Calculated properties

Compound, Space group, Case, Method, Volume [Å³ per atom], lab value
GdTi2Ir2, Fmmm, -, GGA-PBEsol, 18.9, -
SrScO, "P4/nmm, No. 129", -, r²SCAN, 28.0, -
Li2PuZr2S6, "C2/m, No. 12", -, r²SCAN, 20.9, -
ordered YGa0.5Al0.5, "Fm-3m, No. 225", -, r²SCAN, 23.1, -
CaLaO2, "P-3m1, No. 164", -, r²SCAN, 19.4, -
Co7Pd, "Fm-3m, No. 225", -, r²SCAN, 11.5, -
2H-CuAlO2, "P63/mmc, No. 194", "biaxial ε∥ = +2%, (11-20) plane", GGA-PBEsol, 10.3, unstrained CuAlO2 (P63/mmc): volume = 9.99 Å³/atom (diffraction)
inverse perovskite La3InN, -, -, r2SCAN+rVV10, 26.8, volume = 26.96 Å³/atom (diffraction)
Mg2MoPt9, P4/mmm, -, r²SCAN, 15.2, -
BaAu2S2, I41/amd, -, r²SCAN, 27.1, "volume = 26.10 Å³/atom (293 K, diffraction)"
Rb3PCl6, "P21/c, No. 14", -, r2SCAN+rVV10, 30.5, -
Hg2Be3Se3Te2, Cm, -2% uniaxial strain along [010], GGA-PBEsol, 22.9, -
ZnGeTeO6, "P312, No. 149", -, r2SCANh, 10.7, -
Rh2Sn3Pb, "Fmm2, No. 42", -, r²SCAN, 20.3, -
SrMg23O24, "Fmmm, No. 69", -, HSE, 9.6, -
Ba2Sr2In2N, "I41/amd, No. 141", -, r²SCAN, 32.2, -
Nb3VSe10, "Pm, No. 6", "biaxial ε∥ = +2%, (001) plane", BEEF-vdW, 28.8, -
CaNi9Zn2, "P4/mbm, No. 127", -, r²SCAN, 12.5, -
KInSi2O6, C2/c, -, HSE, 12.4, -
Ca2Ir3AgGe4, P-4m2, -, r²SCAN, 18.6, -
CuZn2GaTe4, "I-4, No. 82", -, r²SCAN, 27.9, -
Mg2BeBN3, "P63/mmc, No. 194", -, SevenNet-0 (machine-learned potential), 10.9, -
KZnCrCl6, P-31c, -, r2SCAN+U+rVV10, 25.5, -
CO2-III, Cmce, at 8 GPa, HSE06+D3, 10.7, "CO2 (Pa-3) at ambient pressure: volume = 14.82 Å³/atom (150 K, diffraction)"
CrTeSe4, C2/m, -, r2SCAN+rVV10, 24.2, -
PdSe2, "Pa-3, No. 205", "biaxial ε∥ = +0.75%, (001) plane", PET-OMAD-S (machine-learned potential), 19.5, unstrained PdSe2 (Pbca): volume = 21.20 Å³/atom (diffraction)
NaLiS, P4/nmm, -, LAK, 17.3, -
WPdPt6, "P4/mmm, No. 123", -, r²SCAN, 15.2, -
CdGe7P2, "I-4m2, No. 119", -, r2SCAN+rVV10, 22.6, -
Bi14PdBr16, "P-1, No. 2", -, r2SCAN+rVV10, 34.5, volume = 35.04 Å³/atom (diffraction)
Ba2AlNbO6, "Fm-3m, No. 225", -2.4% uniaxial strain parallel to [111], rMS-RPBEl, 12.7, -
SrY3Ge4, "Pmmn, No. 59", -, r²SCAN, 24.1, -